We ran HSE06 on Na2RuO3 (C2/m, No. 12) and found that its computed band gap is 2.14 eV.
Experiment gives Ti2CS (P63/mmc) a shear modulus of 125 GPa (hexagonal 211 MAX phase, ceramic, 300 K, ultrasonic echo-pulse), a Young's modulus of 316 GPa (polycrystal) and a Poisson's ratio of 0.16 (ultrasonic pulse-echo sound velocities). We ran vdW-DF-cx on H-phase Ti2CS and found that its isotropic shear modulus is 143 GPa, its isotropic Young's modulus is 344 GPa, its isotropic Poisson's ratio is 0.203, its elastic constant C11 is 352 GPa, its elastic constant C12 is 104 GPa and its elastic constant C13 is 114 GPa.
When In3ThCl7 (Cm, No. 8) is calculated with r2SCAN+rVV10, the hole mass (along b) is 0.83 m_e, the hole mass (at 2° from [10−1]) is 1.6 m_e and the hole mass (at 17° from [101]) is 2.8 m_e.
When Ba2SrGe12O27 (C2) is calculated with r²SCAN, the shear modulus is 47.0 GPa, the Young's modulus is 122 GPa, the Poisson ratio is 0.30, the density is 5.02 g/cm³, the hydrostatic bulk modulus is 98.7 GPa and the universal anisotropy index is 0.16.
We ran DD-RSH-CAM on Ta at an interstitial site (Ta_{i}) in monoclinic hafnium oxide (P21/c, No. 14) and found that its transition level above valence band (+2/+1) is 4.85 eV, its transition level below conduction band (+2/+1) is 2.02 eV, its transition level above valence band (+1/0) is 5.42 eV, its transition level below conduction band (+1/0) is 1.45 eV, its transition level above valence band (0/-1) is 5.72 eV and its transition level below conduction band (0/-1) is 1.14 eV.
When Cs4Cu4Te3Se (Cm, No. 8) (-1.5% uniaxial strain along [100]) is calculated with TM, the computed band gap is 1.53 eV.
When alluaudite-type Na3In2(PO4)3 is calculated with r2SCAN shifted to the HSE06 gap, the onset of direct absorption at 1 per μm is 6.21 eV, the computed onset above band gap is 0.84 eV, the onset of direct absorption at 10 per μm is 7.04 eV, the direct absorption at 589 nm is 0.00 per μm and the efficiency of an ideal solar cell 0.5 μm thick by direct absorption is 0.0 %.
When a Sn antisite on the S site (SnS) in tin disulfide (SnS2) (Fd-3m, No. 227) is calculated with HSE06 (remark: further charges may be stable), the transition level above valence band (+4/+2) is 1.30 eV, the transition level below conduction band (+4/+2) is 0.78 eV, the transition level above valence band (+2/0) is 1.75 eV, the transition level below conduction band (+2/0) is 0.32 eV, the transition level above valence band (0/-2) is 2.06 eV and the transition level below conduction band (0/-2) is 0.01 eV.
We ran r²SCAN on the (131) surface plane of Mo2B3 (Cmcm, No. 63) and found that its surface energy is 1.72 J/m2.
We ran r²SCAN on Pd3Si (I-4, No. 82) and found that its states at the Fermi level per eV per atom of its element (Pd 4d) is 0.30 and its states at the Fermi level per eV per atom of its element (Si 3p) is 0.40.
We ran r2SCAN+U on ZnNiTcO4 (P1) and found that its volume is 10.8 Å³/atom.
When BaSr7Mo8O24 (P2, No. 3) is calculated with r2SCAN+U, the energy above hull is 3 meV/atom and the density is 6.10 g/cm³.
When KNaThF6 (P-3, No. 147) is calculated with r²SCAN, the elastic constant (C15) is -2.4 GPa.
We ran r²SCAN on vanadium replacing Al in alumina (Al2O3) (Pbcn, No. 60) (12.5% V) and found that its computed gap between filled and empty levels is 0.992 eV.
When Ba6Ti5OS15 (C2221) is calculated with r²SCAN, the electrons per atom (filled shells, Ba 5p) is 6.0, the band centre from the valence band top (filled shells, Ba 5p) is -12.24 eV, the electrons per atom (filled shells, Ti 3d) is 2.5, the band centre from the valence band top (filled shells, Ti 3d) is -2.74 eV, the electrons per atom (filled shells, O 2p) is 4.8 and the band centre from the valence band top (filled shells, O 2p) is -4.24 eV.
We ran r²SCAN on zinc nitride fluoride (Zn2NF) (Pna21, No. 33) and found that its electron Frohlich coupling is 2.00, its electron polaron binding is 75 meV, its electron polaron mass is 0.54 m_e, its hole Frohlich coupling is 8.17 and its mean longitudinal polar phonon is 36 meV.
When the (111) surface plane of L12 VRh3 (6.5 Å film) is calculated with r²SCAN, the mean distance to the nearest neighbour is 2.585 Å, the distance between the film's outermost nuclei is 4.240 Å and the shortest distance between two atoms is 2.565 Å.
When TiRh2Cu (P4/mmm, No. 123) is calculated with a learned potential, quasi-harmonic to first order, on a structure that the potential relaxed and DFT didn't, the thermal expansion along c at 300 K by a learned potential is 0.7 10⁻⁶/K.
When the (30-1) surface plane of Sc2Nb2N5H (C2, No. 5) is calculated with r²SCAN, the work function is 2.61 eV.
When Cr replacing Mg (CrMg) in alpha-magnesium silver antimonide (in the growth that favours it most) is calculated with r2SCAN with HSE06 band edges (remark: further charges may be stable), the formation energy with Fermi level at valence band top (charge +1) is 0.93 eV and the formation energy with Fermi level at valence band top (charge 0) is 0.69 eV.
We ran TM on LaAu2Li2 (I4/mmm) (-0.8% biaxial strain in the (001) plane) and found that its computed band gap is 0.00 eV.
When In replacing Ga (InGa) in a-Ga2O3 (mean over sites) is calculated with HSE06 (remark: this method missed its lab check; a learned potential made the glass), the vertical level above valence band (charge -2 to -1) is 2.03 eV and the vertical level below conduction band (charge -2 to -1) is 1.70 eV.
When K3ZnH5 (I4/mcm) is calculated with r²SCAN, the electron Frohlich coupling is 3.37, the electron polaron binding is 200 meV, the electron polaron mass is 1.6 m_e, the hole Frohlich coupling is 5.63 and the mean longitudinal polar phonon is 57 meV.
We ran SevenNet-l3i5 (machine-learned potential) on lanthanum orthoantimonate (LaSbO4) (I41/a, No. 88) and found that its energy of formation is -2.34 eV/atom.